First-principles data

AgCl8Cs3Mg2 (space group P-3m1, no. 164) by r²SCAN+rVV10 → formation energy relative to the convex hull 59 meV/atom, cohesion energy 3.46 eV atom⁻¹, volumetric mass density 3.22 g/cc
Ba3Cu2Ge4 (space group C2/m) by DFT-r2SCAN → interband ε2 at 3 eV 11, interband ε2 at 5 eV 7.2
Al4Ba3O9 (space group P-1, no. 2), vacancy on the Al sublattice, site 2i at 0.41 0.18 0.81 by r²SCAN with HSE06 band edges (remark: further charges may be stable) → zero-phonon transition energy for electron capture by the q = -2 defect 2.96 eV, Franck–Condon relaxation energy on electron trapping by the -2 charge state 0.86 eV, mean phonon energy ħω for electron capture at q = -2 60 meV, lower bound on the electron–phonon coupling strength (Huang–Rhys S) for electron capture at defect charge -2 14.3, classical energy barrier to non-radiative electron capture by the defect in charge state -2 1.27 eV, peak emission energy Eem for electron capture at charge -2 (if radiative) 2.10 eV
ScNiB4 (space group Pbam) by DFT-r2SCAN → calculated band gap 0.00 eV
fcc Cu(111)/rhombohedral ScAlCO(10-11) interface by r²SCAN+rVV10 (remark: this method failed a lab check: work of separation) → work of separation W_sep 2.24 J/m^2
KInSe2 (space group C2/c) by DFT-HSE06 → calculated band gap 2.53 eV [experimental value: KInSe2 (C2/c): optical gap 2.71 eV (at an unstated temperature, from a Tauc plot of absorption, on a film)]
InAlAs (In fraction 0.756) (space group F-43m, no. 216), substitutionally disordered alloy by r²SCAN+rVV10 → heat of mixing 7.7 meV/atom, ΔH_mix/[x(1 − x)] 0.083 eV per shared site, volumetric mass density 5.24 g/cc, excess volume relative to Vegard's law -0.3 %
HfO6Pb2Ti (space group R3, no. 146), on the lattice of Pb2HfZrO6 by B3LYP → calculated minimum vertical band gap 4.146 eV
LaS2Tl (space group R-3m, no. 166) by DFT-PBEsol → lowest Γ-point phonon frequency excluding acoustic modes (imaginary reported as negative) 45.81 1/cm, ε∞ (isotropic average) 7.267, n_avg (long-wavelength limit, mean over directions) 2.696, birefringence (ne − no) 0.012
As2Ca2Sr (space group P-3m1, no. 164) by r²SCAN+rVV10 → bulk modulus B0 41 GPa
CuInSSe (space group Cc, no. 9), temperature: 300 by DFT-HSE06 → largest principal value of the lattice thermal conductivity tensor at 300 K (HSE06, phonon BTE) 6.60 W/m-K, κL,avg (300 K, isotopically pure, BTE, HSE06) 6.04 W/m-K, HSE06-BTE ratio of four-phonon to total scattering for heat-conducting modes at T = 300 K 16.3 %, mean free path above which phonons carry half of the heat at 300 K (Boltzmann transport, HSE06) 257.3 nm, HSE06 lattice thermal conductivity in the a direction at 300 K from the phonon BTE 6.09 W/m-K, lattice thermal conductivity along the b axis at 300 K from the Boltzmann transport equation with HSE06 5.41 W/m-K
CoCu2O2S2Sr2 (space group I4/mmm, no. 139) by HSEsol (remark: the magnetic order is undecided) → net spin moment 0.00 μB/atom